Zr2SSe2Te (space group Pm)
functional: r2SCAN+D3(BJ)
unit cell dimension a: 6.395 Å
b-axis lattice constant: 3.806 Å
c-axis lattice parameter: 6.582 Å
ρ_calc: 5.184 g/cm³
average nearest-neighbour interatomic distance: 2.657 Å
∠(a, c) of the conventional cell: 90.75 °

trigonal HfTi₂Te₆ (space group P3̄1m), -2% biaxial strain parallel to (0001)
functional: r2SCAN+D3(BJ)
unit cell dimension a: 6.536 Å
c-axis lattice parameter: 6.720 Å
ρ_calc: 6.946 g/cm³
average nearest-neighbour interatomic distance: 2.775 Å
minimum distance from Hf to its nearest neighbors: 2.833 Å
maximum distance from Hf to its first-shell neighbors: 2.833 Å

tetragonal In₄SbTe₃ (space group I4/mmm)
functional: DFT-r2SCAN
unit cell dimension a: 6.198 Å
c-axis lattice parameter: 12.32 Å

orthorhombic Ca₂CuO₃ (space group Immm), +2% biaxial strain parallel to (100)
functional: DFT-r2SCAN
unit cell dimension a: 3.221 Å
b-axis lattice constant: 3.860 Å
c-axis lattice parameter: 12.34 Å
ρ_calc: 4.149 g/cm³
average nearest-neighbour interatomic distance: 2.088 Å
minimum distance from Ca to its nearest neighbors: 2.378 Å
lab value: Ca2CuO3 (Immm): a = 3.259, b = 3.779, c = 12.239 Å (diffraction, on the paper's own axes); unstrained Ca2CuO3 (Immm): density = 4.21 g/cm³ (single crystal, X-ray density)

Ti4GeN3 (space group P63/mmc), In substituting for Ge, 25% In
functional: DFT-r2SCAN
unit cell dimension a: 3.011 Å
c-axis lattice parameter: 22.98 Å
average distance from the dopant site to its 12 nearest neighbors: 2.993 Å
per-atom volume change ΔV/V0: 1.622 %

β-NaFeO2-type LiGaSe₂
functional: BEEF-vdW
unit cell dimension a: 6.995 Å
b-axis lattice constant: 8.338 Å
c-axis lattice parameter: 6.698 Å
lab value: a = 6.832, b = 8.237, c = 6.535 Å (diffraction, on the paper's own axes)

Sr5Au2Ag (space group Fmmm)
functional: DFT-r2SCAN
unit cell dimension a: 11.83 Å
b-axis lattice constant: 11.87 Å
c-axis lattice parameter: 15.67 Å

rhombohedral ordered Mg₀.₅Zn₀.₅Se (space group R3m), -3% biaxial strain parallel to (0001)
functional: DFT-r2SCAN
unit cell dimension a: 3.976 Å
c-axis lattice parameter: 20.58 Å
ρ_calc: 4.377 g/cm³
average nearest-neighbour interatomic distance: 2.458 Å
minimum distance from Mg to its nearest neighbors: 2.500 Å
maximum distance from Mg to its first-shell neighbors: 2.569 Å

CaPd2Sb (space group Pnma), Ta substituting for Ca, 1 in 8
functional: DFT-r2SCAN
unit cell dimension a: 7.794 Å
b-axis lattice constant: 7.130 Å
c-axis lattice parameter: 5.985 Å
average distance from the dopant site to its 11 nearest neighbors: 3.004 Å
per-atom volume change ΔV/V0: -1.313 %

orthorhombic RuAgCuO₄ (space group Imma), Ir replacing Ru, 1 in every 4 substituted
functional: DFT-r2SCAN
unit cell dimension a: 5.613 Å
b-axis lattice constant: 6.094 Å
c-axis lattice parameter: 9.953 Å
average distance from the dopant site to its 6 nearest neighbors: 1.981 Å
per-atom volume change ΔV/V0: 0.477 %

rhombohedral ZnRhF₆ (space group R3̄)
functional: DFT-r2SCAN
unit cell dimension a: 4.979 Å
c-axis lattice parameter: 13.66 Å
ρ_calc: 4.795 g/cm³
average nearest-neighbour interatomic distance: 1.931 Å

tetragonal Y₂Fe₁₄B (space group P4₂/mnm)
functional: DFT-HSE06
unit cell dimension a: 8.865 Å
c-axis lattice parameter: 12.224 Å
lab value: a = 8.758, c = 12.005 Å (diffraction)

trigonal CaI₂ (space group P3̄m1)
functional: LAK
unit cell dimension a: 4.548 Å
c-axis lattice parameter: 7.064 Å
lab value: a = 4.48, c = 6.96 Å (diffraction)

monoclinic CaPdAu (space group C2/m)
functional: DFT-r2SCAN
unit cell dimension a: 9.553 Å
b-axis lattice constant: 5.529 Å
c-axis lattice parameter: 5.547 Å

A15 V3Sn (space group Pm-3n)
functional: PBE0
unit cell dimension a: 5.088 Å
lab value: a = 4.94 Å (cubic)

mullite-type Bi₂Ga₄O₉
functional: revPBE+D3
unit cell dimension a: 7.957 Å
b-axis lattice constant: 8.380 Å
c-axis lattice parameter: 5.959 Å
lab value: a = 7.64, b = 8.114, c = 5.794 Å (293 K, diffraction, on the paper's own axes)